Within DFT (r2SCAN), CsO₈S₂Sb (P2₁2₁2₁, orthorhombic) is found to have an average volume per atom of 15.9 Å3/atom.

Measurements on TiZn2 (P63/mmc) find a volume of 15.19 Å³/atom (diffraction). Within revTPSS, C14 TiZn₂ is found to have an average volume per atom of 14.4 Å3/atom.